Formula, Space group, System, Functional, Remark, Result, experimental value
SnS2, I-42d, -, DFT (LDA), -, calculated Eg 1.7 eV, "SnS2 (P-3m1): band gap = 2.28 eV (single crystal, XPS and inverse photoemission)"
MgLa2Ni4Sb3, P-4m2, "neutral antimony vacancy (4-fold site), 30-atom cell, from the pure elements", TM, doubtful: it includes the strain energy of another functional's geometry, E_f 4.4 eV, -
Na2Pb3ThSe6, C2/m, -, r²SCAN+rVV10, -, effective electron mass at 5° to the a direction 0.24 m_e; effective electron mass in the b direction 0.27 m_e; electron effective mass at 5° from the normal to the ab plane 0.75 m_e, -
La8CoPdPt2, P2/m, -, DFT (r2SCAN), -, site-resolved magnetic moment (Co) 0.22 Bohr magnetons, -
ZnIn2SnO6, Ibca, carriers: electrons, "HSE06 with spin-orbit coupling where it matters, over all directions", -, average electron effective mass 0.24 m_e, -
cementite-type Cr3C(001)/orthorhombic AlInN2(010) [wurtzite (10-10)], -, -, r²SCAN+rVV10 with HSE06 band edges, this method failed a lab check: a barrier's change between two metals on one substrate, electron barrier height 0.38 eV; hole barrier height 2.14 eV, -
Li2FeV(PO4)2(OH)2, P-1, -, r²SCAN+U, -, closest H–O contact distance 0.98 Å; closest P–O contact distance 1.53 Å; closest Li–O contact distance 1.98 Å; closest V–O contact distance 1.98 Å; closest Fe–O contact distance 2.01 Å, -
HfTeS, Aem2, -, hybrid DFT (HSE06), -, calculated Eg 0.3 eV, -
Pb2CdZnSe4, P3m1, -, DFT (r2SCAN), -, hole conductivity effective mass (directional harmonic mean) 0.712 m_e, -
SrCoGe2, Cmcm, -, DFT (r2SCAN), -, ρ 6.15 g/cc, -
Si2GeSn, R3m, "tin-site antimony (site 1 of 2), 1 in 8", DFT (r2SCAN), -, unit-cell parameter a 4.095 Å; c-axis lattice parameter 40.09 Å; mean dopant-site bond length (CN = 4) 2.597 Å; relative change in volume per atom -0.032 %, -
columbite-type ZnV2O6, -, oxygen self-interstitial, r²SCAN with HSE06 band edges, further charges may be stable, ε(4+/2+) − Ev 0.59 eV; Ec − ε(4+/2+) 2.92 eV; ε(2+/+) − Ev 1.06 eV; Ec − ε(2+/+) 2.45 eV; ε(+/0) − Ev 1.58 eV; Ec − ε(+/0) 1.93 eV, -
Mn3Cu13, Im-3m, -, DFT (r2SCAN), -, formation energy 0.0 eV atom⁻¹, -
CaPd2Al, Pmmn, -, DFT (r2SCAN), -, orbital-resolved DOS at EF for Ca 3d (eV⁻¹ per Ca atom) 0.17; orbital-resolved DOS at EF for Pd 4d (eV⁻¹ per Pd atom) 0.12; orbital-resolved DOS at EF for Al 3p (eV⁻¹ per Al atom) 0.50, -
kotulskite (PdTe), -, "(10-10) slab, 14.4 Å film", DFT (r2SCAN), -, γ_surf 0.5 J m-2, -
trigonal SrMg2As2(0001) on cubic CeO2(111), -, -, r²SCAN+rVV10 with HSE06 band edges, -, valence band offset Ev(SrMg2As2) − Ev(CeO2) 2.65 eV; conduction band offset Ec(SrMg2As2) − Ec(CeO2) 1.03 eV, -
Li2KAsI6, R-3, -, DFT-PBEsol, -, bulk modulus B 11 GPa, -
Bi14O16(SeO4)5, C2, holes, hybrid DFT (HSE06), "The holes are so heavy that they may hop rather than move in bands, which the calculation assumes", S at carrier concentration 1e+18 cm⁻³ and T = 600 K 774 μV K⁻¹; S at carrier concentration 1e+19 cm⁻³ and T = 600 K 576 μV K⁻¹; S at carrier concentration 1e+20 cm⁻³ and T = 600 K 377 μV K⁻¹; S at carrier concentration 1e+21 cm⁻³ and T = 600 K 180 μV K⁻¹, -
Mo3Zn, Pm-3n, "neutral hydrogen in an interstitial position, 32-atom cell", hybrid DFT (HSE06), -, density of states within about 0.4 eV of the Fermi energy 0.446 states/eV per atom, -
Sc5Ru4Al, P4/mmm, -, DFT (r2SCAN), -, elastic constant C11 241 GPa; elastic constant C12 77.7 GPa; elastic constant C13 87.6 GPa; elastic constant C33 183 GPa; elastic constant C44 49.1 GPa; elastic constant C66 55.6 GPa, -
PtAgZn4, C2/m, -, DFT (r2SCAN), -, electronic density of states N(EF) with SO coupling 0.25 per eV per atom, -
BaSrNi6, R-3m, at 2 GPa, DFT-PBEsol, -, calculated Eg 0.0 eV, -
rock-salt YS, Fm-3m, -, DFT (r2SCAN), -, average volume per atom 21 Å^3/atom, volume = 20.65 Å³/atom (diffraction)
BaSrCr2O8, R-3, -, DFT (r2SCAN), -, ab-plane hole mass 6.7 m_e; hole effective mass along the c axis 3.5 m_e, -
orthorhombic BaPdS2(010) grown on TiO2(101) [P42/mnm], -, -, r²SCAN+rVV10, -, work per unit area to separate the interface into two free surfaces 0.58 J m-2; shortest interatomic distance across the interface 2.63 Å; dipole-induced potential shift at the interface -1.32 eV, -
Mg6MnAs2, P-62m, -, DFT-PBEsol, -, density of states within about 0.2 eV of the Fermi energy 0.601 states/eV per atom; spin polarization near EF -50.04 %; largest local magnetic moment (spin contribution) 3.399 Bohr magnetons, -
LiGd4Pd2Sb, I4/mcm, -, DFT (r2SCAN), -, formation energy -0.8 eV atom⁻¹, -
Sc2Ni2Sn, Cmmm, -, DFT (r2SCAN), -, R at λ = 450 nm 52 %; R at λ = 550 nm 47 %; R at λ = 633 nm 52 %; R at λ = 650 nm 53 %, -
SrNiGe, Pnma, -, DFT (r2SCAN), -, unscreened Drude ħω_p 2.44 eV; lowest of the three principal unscreened plasma energies 1.59 eV; lowest plasmon energy 12.70 eV; localised surface plasmon Q factor (−ε1/ε2) for 633 nm light 0.12; total solar absorptance of an opaque surface 49 %; VLT (10 nm film) 44 %, -
Na5Cl4Br (110), C2/m, 3.8 Å film, DFT (r2SCAN), -, calculated smallest valence-to-conduction band gap at the same k-point 4.843 eV, -
C7H6ClNO4S, P-1, -, r²SCAN+rVV10 shifted to the HSE06 gap, -, refractive index at 589 nm at 43° to the c axis 1.57; 589 nm refractive index along an indicatrix axis inclined at 34° to b 1.94; index of refraction at 589 nm along a principal axis tilted 40° from a 2.04, -
F-43m CdTe(110) on F-43m ThNiSn(110), -, -, r²SCAN+rVV10, -, work per unit area to separate the interface into two free surfaces 1.69 J m-2; shortest interatomic distance across the interface 2.69 Å; dipole-induced potential shift at the interface 0.84 eV, -